Calculated properties

Within r2SCAN+D3(BJ), LaH2I (space group P-3m1, no. 164) (under +3.6% shear between [11-20] and [0001]) is found to have a computed smallest direct gap of 3.001 eV.
the Cu2La2O5(001) surface (space group C2/c, no. 15) (Cu-terminated, with CuO2 beneath, from the bulk band edges) was studied in r2SCAN, where its surface electron affinity equals 4.5 eV.
Within r2SCAN, Pt2MgY2 (space group P4/mbm, no. 127) (remark: metallic, and in good metals electrons carry most of the heat) is found to have a bulk over shear modulus of 3.13, a longitudinal sound speed of 3.93 km/s, a transverse sound speed of 1.86 km/s, a mean sound speed of 2.10 km/s, a Debye temperature of 223 K and a minimum lattice thermal conductivity of 0.54 W/(m K).
Within r2SCAN, PtNi2Sb (space group P4/mmm, no. 123) is found to have a net magnetic moment of 0.0 μB/atom.
Within r2SCAN+rVV10, tetragonal copper chromite (space group I4_1/amd, no. 141) is found to have a volume of 10 Å³/atom. Experimentally, it has a volume of 10.13 Å³/atom (295 K, diffraction).
Within PBEsol0, GaAlSSe2 (space group Imm2, no. 44) (remark: doubtful: it includes the strain energy of another functional's geometry) is found to have an energy relative to the Pmm2 order of 0.574 meV/atom.
Within r2SCAN, Al2CaGe2O8 (space group P-3, no. 147) is found to have an elastic constant (C15) of 6.9 GPa.
GaIr2Ta2Sb (space group I-42d, no. 122) was studied in r2SCAN, where its gap slope with pressure equals -1.1 meV/GPa, its computed gap slope with log volume equals 0.22 eV, its computed least direct gap slope with log volume equals 0.22 eV and its hydrostatic bulk modulus equals 202 GPa.
Within r2SCAN, Al3O3N (space group R-3m, no. 166) is found to have an electron density of states mass of 0.39 m_e, an effective density of conduction states at 300 K of 6e+18 per cm³, a distance to the next conduction band of 1.42 eV, a hole mass of 1.8 m_e, a hole density of states mass of 4.3 m_e and an effective density of valence states at 300 K of 2.2e+20 per cm³.
VNiO4 (space group C2/m, no. 12) was studied in r2SCAN+U, where its density equals 4.32 g/cm³, its energy above competing phases equals 125 meV/atom and its states at Fermi level equals 0.17 per eV per atom.
Within PBEsol, ScMg4Sr (space group F-43m, no. 216) (under uniaxial strain of +2.4% in the [110] direction, other dimensions fixed) is found to have a lowest optical phonon at the zone centre (negative if imaginary) of 100.9 cm⁻¹.
Within r2SCAN+rVV10, a-Si-B-O-N (cation ratio Si:B = 53:47, N/(N+O) = 0.35) (remark: a learned potential made the glass) is found to have a density of 2.374 g/cm³, a Young's modulus of 98.220 GPa, a mean coordination of the cations of 3.506, a mean bond length of 1.566 Å and a formation energy of -2.070 eV/atom.
Within r2SCAN, brannerite-type copper metavanadate (space group C2/m, no. 12) (remark: elastically unstable) is found to have an elastic constant (C44) of -43.1 GPa, an elastic constant (C55) of 58.7 GPa, an elastic constant (C66) of 19.1 GPa, an elastic constant (C15) of -27.4 GPa, an elastic constant (C25) of -54.4 GPa and an elastic constant (C35) of -62.2 GPa.
Within r2SCAN with HSE06 band edges, the H(i) defect in ordered Ge0.4375Si0.5625 (space group Pm, no. 6) is found to have a transition level above valence band (+1/-1) of 0.49 eV and a transition level below conduction band (+1/-1) of 0.50 eV.
CrSr3N4 (space group Pbca, no. 61) was studied in r2SCAN shifted to the HSE06 gap, where its refractive index at long wavelengths equals 2.40, its electronic permittivity equals 5.75, its refractive index at 589 nm equals 2.61, its birefringence at long wavelengths equals 0.050, its birefringence at 589 nm equals 0.055 and its onset of direct absorption at 1 per μm equals 2.70 eV.
cesium tin iodide (space group Pnma, no. 62) (geometry from r2SCAN plus rVV10 nonlocal correlation) was studied in r2SCANh (remark: it relaxed far from the starting structure), where its computed band gap equals 1.2 eV.